Computed values

Compound & Symmetry & Functional & Zero-point lattice expansion ΔV/V [% of volume] & Mean atomic volume V$_{at}$ (T = 300 K) [A^3/atom] & Density ρ at room temperature [g cm⁻³] & Static bulk modulus [GPa] & Bulk modulus B at 0 K [GPa] & Bulk modulus B at room temperature [GPa] & experimental value \\
\hline
HfTi7N8 & Fm-3m & r²SCAN & 0.73 & 9.89 & 6.57 & 289 & 282 & 278 & - \\
tetragonal Mn$_3$Pt & P$\bar{4}$m2 & r²SCAN & 0.48 & 14.76 & 10.12 & 122 & 120 & 117 & Mn3Pt (Pm-3m): volume 14.08 Å³/atom (diffraction), bulk modulus 111 GPa \\